Simulation summary

Within r2SCAN meta-GGA, VRuP [Pnma] (no spin) is found to have a bulk modulus B_0 of 256 GPa.
Within DFT (PBEsol), Ag2HgI4 [I-4] is found to have a theoretical E_gap of 1.10 eV. In the lab, Ag2HgI4 (I-4) shows a band gap of 2.45 eV (nanostructure, diffuse reflectance).
Within r2SCAN+rVV10, chalcopyrite InGaP2 [I-42d] is found to have a mass density of 4.53 g/cc, an E_hull (compound itself excluded from the hull) of 11 meV per atom and a cohesive energy per atom of 3.62 eV/atom.
Within an optimally tuned hybrid (PBE-based), CsAsSe2 [Cm] is found to have an optimally tuned short-range exact-exchange fraction of 35.3 % and a ⟨r²⟩ − ⟨r⟩² of the Wannier function used for tuning of 4.91 Å².
Within r2SCAN+rVV10, Rb2HfAs2 [Ibam] (remark: without LO-TO splitting) is found to have a highest phonon wavenumber at q = 0 (without LO–TO splitting) of 240 cm^-1.
Within r2SCAN+rVV10, α-CdSO4 is found to have a magnetization M of 0.00 Bohr magnetons per atom.
Within PBE0, Ruddlesden-Popper Sr2TiO4 [I4/mmm] (-1.5% uniaxial strain along [001]) is found to have a theoretical E_g^dir of 4.401 eV.
MgCd2Te3 [P3m1] was studied in PET-OMAD-S (machine-learned potential), where its C44 equals 9.97 GPa, its Poisson's ratio ν_H in the Hill approximation equals 0.361, its longitudinal acoustic velocity (polycrystalline average) equals 3.245 km/s, its polycrystalline shear wave velocity equals 1.515 km/s and its elastic-constant Debye temperature T_D equals 156.9 K.